Calculated properties

formula	space group	functional	bulk modulus K [GPa]	expt.
Ni2SiO4	Fd-3m	B3LYP	209	bulk modulus = 223 GPa (powder X-ray diffraction under hydrostatic pressure)
lithium nickel nitride (LiNiN)	Pmc21	DFT-r2SCAN	66	-
calcium nickel silver boride (CaNi3AgB)	P6/mmm	DFT-r2SCAN	126	-
V4SnC2P	P-6m2	DFT-r2SCAN	182	-
Ru3NiSi4	R3	SevenNet-0 (machine-learned potential)	193	-
B2 TiNi	Pm-3m	RPBE	149	bulk modulus = 140 GPa (B2)
RbIn3S5	P2/m	r2SCAN+rVV10	44	-
calcium tantalum nitride (CaTa11N12)	R32	DFT-r2SCAN	321	-
rhodium iridium zinc boride (RhIr3ZnB3)	Pmmm	DFT-r2SCAN	263	-
CaY2CuAu2In3	Amm2	DFT-r2SCAN	79	-
La4IrAg	F-43m	DFT-r2SCAN	51	-
Pd4Ga3Al	R3	DFT-r2SCAN	154	-
K2PtCl6-type Rb2ZrCl6	-	r2SCAN+rVV10	18	-
InGa2Al3P6	P3m1	PET-OMat-S (machine-learned potential)	74	-
magnesium manganese oxide (Mg11Mn2O13)	Immm	r2SCAN+U	165	-
TiIr3Zn2 intermetallic	Cmmm	DFT-r2SCAN	241	-
YSc3Au4 intermetallic	R-3m	DFT-r2SCAN	102	-
Fe7CoAlSn intermetallic	R3m	DFT-r2SCAN	151	-
yttrium magnesium antimonide (YMgSb)	I4/mmm	r2SCAN+rVV10	67	-
nickel titanium telluride (Ni3TiTe4)	P-43m	DFT-r2SCAN	42	-
zirconium germanide (ZrGe2)	Cmcm	DFT-r2SCAN	117	-
lead vanadium oxide (PbV2O6)	Pnma	DFT-r2SCAN	82	bulk modulus = 86.1 GPa (synchrotron powder X-ray diffraction under pressure in neon)
chromium ruthenium oxide (CrRuO4)	I41md	r2SCAN+U	223	-
BaPd5 intermetallic	P6/mmm	DFT-r2SCAN	112	-
Ba4Tb2Cd3S10	Cmc21	r2SCAN+rVV10	52	-
Sn5CGe4	I-4	PET-MAD-S 1.6 (machine-learned potential)	62	-
ordered PbSe0.75S0.25	P4/mmm	r2SCAN+rVV10	56	-
TaMo	Fd-3m	EAM (force field)	230	-
MgCu2-type ZrZn2	-	DFT-r2SCAN	113	-
ordered In0.5Ga0.5As0.25Sb0.75	P3m1	DFT-r2SCAN	49	-
Cu2AlSe2S	Cc	DFT-r2SCAN	76	-
GaNbO4	P21212	DFT-PBEsol	180	-